Simulation summary

With r²SCAN, we obtain for La$_{5}$NS$_{4}$ (space group C2/m, #12) a density of states within about 0.4 eV of the Fermi level of 0.449 states/eV per atom. With PBEsol, we obtain for SrMn$_{2}$Bi$_{2}$ (space group P$\bar{3}$m1, #164) (remark: not the ground state) a bulk modulus of 27 GPa. With r²SCAN, we obtain for NiCo$_{2}$Pt (space group P3m1, #156) a density of states within about 0.4 eV of the Fermi level of 0.825 states/eV per atom, a spin polarisation near the Fermi level of -68.71 % and a largest spin moment on one atom of 1.947 μB. Calculations on Cd$_{2}$ZnSe$_{2}$S (space group Imm2, #44) with r2SCAN+rVV10 yield a volume of 25.1 Å³ per atom. With r²SCAN, we obtain for Heusler YPd2Pb (space group Fm-3m) a mean phonon frequency (Y) of 136 cm-1, a mean phonon frequency (Pd) of 70 cm-1 and a mean phonon frequency (Pb) of 81 cm-1. With r2SCAN+rVV10, we obtain for La$_{4}$AsS$_{3}$ (space group Pm$\bar{3}$m, #221) a field gradient Vzz (As) of 0.00 ×10²¹ V/m², a field gradient Vzz (S) of 0.53 ×10²¹ V/m², a field gradient's asymmetry (S) of 0.00, a quadrupole coupling size (S) of 0.892 MHz and a highest NQR line (S) of 0.446 MHz. Calculations on a (001) slab of VCr$_{2}$Pt$_{8}$ (space group Immm, #71) (17.3 Å thick film) with r²SCAN yield a work function of 4.94 eV. With r²SCAN, we obtain for La$_{2}$ZnP$_{4}$ (space group P$\bar{4}$m2, #115) a wavelength (dip in reflectance) of 600 nm and a reflectance (dip in reflectance) of 31 %. With r2SCAN+rVV10, we obtain for Ba2Cu2S3 (space group C2/m) an electron density of states mass of 0.69 m_e, an effective density of conduction states at 300 K of 1.5e+19 per cm³, a distance to the next conduction band of 1.77 eV, a hole mass of 1.4 m_e, a hole density of states mass of 1.8 m_e and an effective density of valence states at 300 K of 6e+19 per cm³. Calculations on titanite-type CaGe$_{2}$O$_{5}$ (space group C2/c, #15) with rigid-ion Morse (force field) yield a volume of 11.8 Å³ per atom. When CaGe2O5 (P1) is measured, the volume is 11.28 Å³/atom (diffraction). Calculations on ordered Ta$_{2.5}$Nb$_{2.5}$W (space group C2/m, #12) with r²SCAN yield an electrons per atom (filled shells, Ta 5d) of 3.9, a band centre from the Fermi level (filled shells, Ta 5d) of -1.81 eV, an electrons per atom (filled shells, Nb 4d) of 4.3, a band centre from the Fermi level (filled shells, Nb 4d) of -1.78 eV, an electrons per atom (filled shells, W 5d) of 5.0 and a band centre from the Fermi level (filled shells, W 5d) of -1.90 eV. Calculations on Ce$_{6}$Pd$_{6}$P$_{17}$ (space group I$\bar{4}$3m, #217) with r²SCAN yield an absorption of a small sphere in water (400 to 700 nm) of 9.4 μm²/μm³ and an absorption of a small sphere in water (700 to 1350 nm) of 2.9 μm²/μm³. With r2SCAN+rVV10 with HSE06 band edges, we obtain for Bi$_{2}$MgO$_{6}$(110) on top of Na$_{2}$Se(110) a valence offset (film less substrate) of -1.48 eV and a conduction offset (film less substrate) of -3.36 eV. Calculations on Y$_{3}$Pd$_{2}$Ga$_{4}$ (space group C2/m, #12) with r²SCAN yield a mean Bader basin volume (Y) of 16.9 Å³, a mean Bader basin volume (Pd) of 24.4 Å³ and a mean Bader basin volume (Ga) of 21.0 Å³. With HSE06 + spin-orbit coupling, we obtain for SrAgScTe3 (space group P21/m) a undoped conductivity over relaxation time (600 K) of 0.0014 ×10¹⁸ per Ω m s and a undoped conductivity over relaxation time (900 K) of 0.035 ×10¹⁸ per Ω m s. Calculations on Al$_{2}$TeSe$_{4}$ (space group I4/m, #87) with HSE06 yield a theoretical band gap of 2.19 eV. Calculations on a (214) slab of Magnéli phase tetravanadium heptoxide (top layer half a plane of O, then half a plane of O and V$_{4}$O$_{3}$) with r²SCAN yield a tensile surface stress averaged over directions of 0.2 N/m. Calculations on rock salt zinc(II) selenide with r2SCAN + spin-orbit coupling (remark: The undoped crystal's own electrons and holes change the coefficient by 10 μV/K or more up to 10²¹ per cm³ at 300 K, up to 10²¹ at 600 K and up to 10²¹ at 900 K, and the second set's often at heavier doping and lower temperature too. Those values hang on the overlap, and on giving electrons and holes the same relaxation time. r2SCAN can close a real gap. HSE06 gives these bands no gap) yield a undoped Seebeck coefficient (300 K) of 41 μV/K, a undoped Seebeck coefficient (600 K) of 48 μV/K and a undoped Seebeck coefficient (900 K) of 46 μV/K. Calculations on MgCdZn2TeSe3 (space group Cm) (+0.75% shear strain between [010] and [001]) with r²SCAN yield a lowest optical phonon at the zone centre (negative if imaginary) of 56.35 cm⁻¹, a mean electronic relative permittivity of 6.122 and a long-wavelength refractive index (mean over directions) of 2.474. With r2SCAN+rVV10, we obtain for Fr2KTlBr6 (space group Fm-3m) a distance to the next valence band of 0.00 eV. Calculations on a V$_{Br}$ center in rubidium tetrabromoaurate (space group P2$_{1}$/c, #14) (Wyckoff position 4e at (0.46, 0.7, 0.33), chemical potentials fixed by the host's decomposition products) with r2SCAN+rVV10 with HSE06 band edges yield a formation energy with Fermi level at valence band top (charge +1) of 0.14 eV, a formation energy with Fermi level at valence band top (charge 0) of 1.01 eV and a formation energy with Fermi level at valence band top (charge -1) of 3.02 eV. Calculations on Ga$_{2}$SSe$_{2}$ (space group Cc, #9) with PET-OMat-S (machine-learned potential) yield a shear modulus (Hill average) of 18.18 GPa, a Young's modulus (Hill average) of 43.78 GPa, a Poisson's ratio (Hill average) of 0.204, a longitudinal speed of sound in a polycrystal of 3.368 km/s, a transverse speed of sound in a polycrystal of 2.054 km/s and an elastic Debye temperature of 229.8 K. With r²SCAN, we obtain for Li$_{13}$P$_{4}$N$_{10}$Cl$_{3}$ (space group Fm$\bar{3}$m, #225) an energy above hull of 0.0 meV/atom, a cohesive energy of 4.01 eV/atom and a density of 2.30 g/cm³. With r²SCAN, we obtain for Ca$_{2}$Ag$_{17}$ (space group R$\bar{3}$m, #166) a plasma frequency of 5.77 eV, a rms Fermi velocity of 9.21 ×10⁵ m/s, a resistivity times mean free path of 14.3 ×10⁻¹⁶ Ω m², a lowest plasma frequency of 5.53 eV, a highest plasma frequency of 6.22 eV and a resistivity times mean free path along best axis of 12.9 ×10⁻¹⁶ Ω m². Calculations on zirconium thallium carbide (space group P6$_{3}$/mmc, #194) with r²SCAN yield a permittivity at 633 nm (ε1) of 4.4 and a permittivity at 633 nm (ε2) of 21. With r²SCAN, we obtain for Hf2CrZn (space group P4/mmm) a states at the Fermi level of 0.72 per eV per atom. Calculations on Y$_{6}$Al$_{3}$S$_{14}$ (space group P3, #143) with r²SCAN yield a states at the Fermi level of 0.29 per eV per atom. Calculations on Fe2As (space group P4/nmm) with optB86b-vdW yield an elastic constant C33 of 306 GPa, an elastic constant C44 of 23.1 GPa and an elastic constant C66 of 57.2 GPa. Calculations on RhGeO$_{4}$ (space group I4$_{1}$md, #109) with r²SCAN yield a shear modulus of 124 GPa, a Young's modulus of 320 GPa, a Poisson ratio of 0.29, a density of 6.71 g/cm³, a hydrostatic bulk modulus of 256 GPa and a universal anisotropy index of 2.0. Calculations on SrYSi$_{3}$ (space group Cmcm, #63) with r²SCAN yield a mean Bader basin volume (Sr) of 18.4 Å³, a mean Bader basin volume (Y) of 17.5 Å³ and a mean Bader basin volume (Si) of 24.9 Å³. Calculations on Ca$_{8}$Pd$_{5}$AuZn$_{2}$ (space group Fmm2, #42) (ordered, space group Fmm2, 17% unlike pairs) with r²SCAN yield a density of states within about 0.4 eV of the Fermi level of 0.412 states/eV per atom and an energy relative to the Fmm2 order with 33% unlike pairs of -0.956 meV/atom. With r²SCAN, we obtain for PtCu$_{2}$Zn (space group Pmmn, #59) an absorption of a small sphere in water (400 to 700 nm) of 21 μm²/μm³ and an absorption of a small sphere in water (700 to 1350 nm) of 4.5 μm²/μm³.